Compound  Symmetry  Case  Functional  Remark  Result  experimental value
Li2La2Ti3O10 (lithium lanthanum titanium oxide)  I4/mmm, No. 139  -  r2SCAN  -  hole effective mass in the ab plane 2.0 m₀; m*h,∥c 13 m₀  -
(10-11) intermetallic NiAuBi2 surface  P-3m1, No. 164  terminated by Ni over Bi  r2SCAN  -  work function Φ 4.34 eV  -
Ga2OsO6 (gallium osmium oxide)  P42/mnm, No. 136  -  r2SCAN  -  N(EF) including spin-orbit coupling 0.19 per eV per atom  -
FeIrO4 (iron iridium oxide)  I41md, No. 109  -  r2SCAN+U  -  largest local moment 3.89 Bohr magnetons; magnetisation μ0M 0.00 T; unsigned degree of spin polarisation at EF 0.00 %; magnetic energy difference ΔE = E_other − EFM (lowest-energy other order) -44 meV per magnetic atom  -
NbMo3  Immm  -  PBEsol+DMFT  -  long-time d-shell moment in the paramagnet (maximum over sites) 0.082 Bohr magnetons; largest equal-time local magnetic moment of any d shell 1.761 Bohr magnetons; quasiparticle mass enhancement 1.095  -
PaAs2(001) (P4/nmm) on top of Bi2TeO5(100) (Aem2)  -  -  r2SCAN+rVV10  -  shortest nearest-neighbour distance across the interface 2.22 angstrom; interface dipole potential step ΔV 1.33 eV  -
intermetallic Ba3Ca2Bi4  C2/m, No. 12  -  r2SCAN+rVV10  -  perceptual lightness L* 71; color coordinate a* -2; b* (CIELAB color) 0.00; metric chroma C*ab 2  -
Ba3SiO5(112) (I4/mcm) on top of NbRuSb(110) (F-43m)  -  -  r2SCAN+rVV10  -  work of separation per unit area 1.35 J/m²; shortest nearest-neighbour distance across the interface 1.88 angstrom; interface dipole potential step ΔV -3.90 eV  -
W6B3C  Amm2, No. 38  -  HSE06  -  calculated bandgap energy 0.00 eV  -
Ca2MgAs2 (calcium magnesium arsenide)  Cmc21, No. 36  substitutional Cr impurity at the Mg site  r2SCAN+rVV10 with HSE06 band edges  -  unpaired-spin count for q = +2 2; unpaired-spin count for q = +1 3; unpaired-spin count for q = 0 4; unpaired-spin count for q = -1 5  -
spinel CdSc2S4  -  -  PBE+D3  -  formation energy per atom -1.63 eV atom⁻¹  -
CuFeCrSe4 (copper iron chromium selenide)  P4122, No. 91  -  r2SCAN  -  electron occupation of the 4p subshell per selenium atom 4.6; centre of gravity of the occupied Se 4p states with respect to the Fermi energy -3.61 eV  -
intermetallic SrSc8Mg23  P4/mmm, No. 123  -  r2SCAN  -  average volume per atom 23.4 Å³ per atom  -
hexagonal diamond Si  -  +0.5% uniaxial strain along [0001]  LDA  -  average volume per atom 19.7 Å³ per atom  unstrained Si (Fd-3m): volume 20.02 Å³/atom (diffraction)
Ba2Sr(BO3)2  C2/m, No. 12  -  r2SCAN+SOC  -  electronic band gap at the r2SCAN+SOC level 4.24 eV  -
Li3Pb2NpSe6 (lithium lead neptunium selenide)  C2/m, No. 12  -  r2SCAN+rVV10  -  electron occupation of the 4p subshell per selenium atom 4.7; centre of gravity of the occupied Se 4p states with respect to the Fermi energy -2.06 eV  -
intermetallic ZrRhPt6  P4/mmm, No. 123  -  r2SCAN  -  N(EF) including spin-orbit coupling 0.93 per eV per atom; cohesive energy Ec including the spin-orbit interaction 5.73 eV atom⁻¹  -
TaO2F  P6/mmm  -  r2SCAN  -  formation energy per atom -3.23 eV atom⁻¹  -
zeta-Ti4N3  -  -  r2SCAN  -  formation energy per atom -1.75 eV atom⁻¹  -
GaSe/PbBi2Te4 vdW heterojunction  -  -  r2SCAN+rVV10  -  binding energy per unit area 12.74 meV/Å^2; interlayer distance 3.589 angstrom  -
K2TlAcO4 (potassium thallium actinium oxide)  P2/m, No. 10  -  r2SCAN  -  electron occupation of the 6d subshell per actinium atom 1.1; barycentre of the filled part of the Ac 6d band referenced to the valence band edge Ev -2.09 eV; electron occupation of the 5f subshell per actinium atom 0.5; barycentre of the filled part of the Ac 5f band referenced to the valence band edge Ev -1.56 eV; electron occupation of the 2p subshell per oxygen atom 4.9; barycentre of the filled part of the O 2p band referenced to the valence band edge Ev -1.25 eV  -
Na3Ca3AlP4 (sodium calcium aluminum phosphide)  P63mc, No. 186  (11-20) surface plane, terminated by Na (out of NaCaP) over CaP (out of NaCaP) and NaCaAlP2  r2SCAN  -  energy of the lowest unoccupied surface state below the CBM 0.23 eV; average surface stress (fxx + fyy)/2 (positive in tension) 0.0 N/m  -
intermetallic NiRhPd  I4mm, No. 107  -  r2SCAN  -  spectral reflectance R(λ) at 450 nm 68 %; spectral reflectance R(λ) at 550 nm 74 %; spectral reflectance R(λ) at 633 nm 74 %; spectral reflectance R(λ) at 650 nm 74 %  -
intermetallic NiCu5Ga2  Pbam, No. 55  -  r2SCAN  -  average atomic basin volume of nickel from Bader analysis 12.0 Å3; average atomic basin volume of copper from Bader analysis 11.7 Å3; average atomic basin volume of gallium from Bader analysis 12.4 Å3  -
LiAlI4 (lithium aluminum iodide)  I-4, No. 82  -1.5% biaxial strain in the (100) plane  r2SCAN+D3(BJ)-ATM  -  E_strain 1.002 meV per atom; average of the two in-plane principal stresses (tension taken as positive) -0.282 GPa  -
FeCoB2 (iron cobalt boride)  Amm2, No. 38  +2% biaxial strain in the (100) plane  PBEsol  doubtful: a reported test of magnetic order or of stability may not show what is said of it  largest local magnetic moment (spin contribution) 1.001 Bohr magnetons  -
Sr2GaSbO6  I4/m  F on O's site, site 4e at 0 0 0.25, in the growth that favours it most  r2SCAN with HSE06 band edges  -  energy of formation for net charge +1 with the electron chemical potential at the VBM -1.71 eV; energy of formation for net charge 0 with the electron chemical potential at the VBM 1.51 eV  -
YIr6Ge3Si  P-6m2, No. 187  -  r2SCAN  -  real dielectric function ε1(633 nm) 7.7; dielectric loss factor ε″ at 633 nm wavelength 21  -
BaLaAlO4 (barium lanthanum aluminum oxide)  P21/m, No. 11  -  r2SCAN  -  principal EFG component Vzz at the Ba site -11.0 ×10²¹ V/m²; EFG asymmetry parameter η at the Ba site 0.10; absolute value of eQV_zz/h at the barium nucleus 62.8 MHz; maximum barium nuclear quadrupole resonance (NQR) frequency 31.5 MHz; principal EFG component Vzz at the La site 12.4 ×10²¹ V/m²; EFG asymmetry parameter η at the La site 0.85  -
K3YOs2O9  P-3m1  -  r2SCAN  -  Y 4d projected DOS at the Fermi level (states/eV per Y atom) 0.053; Os 5d projected DOS at the Fermi level (states/eV per Os atom) 0.98; O 2p projected DOS at the Fermi level (states/eV per O atom) 0.21  -
In2Mo15Se19  R-3c  -  r2SCAN  -  average volume per atom 22.5 Å³ per atom  volume 21.87 Å³/atom (diffraction)
half-Heusler YNiBi  -  +2% biaxial strain in the (001) plane, other dimensions held  r2SCAN  -  lowest zone-center optical phonon frequency (negative if imaginary) 133.4 cm^-1  -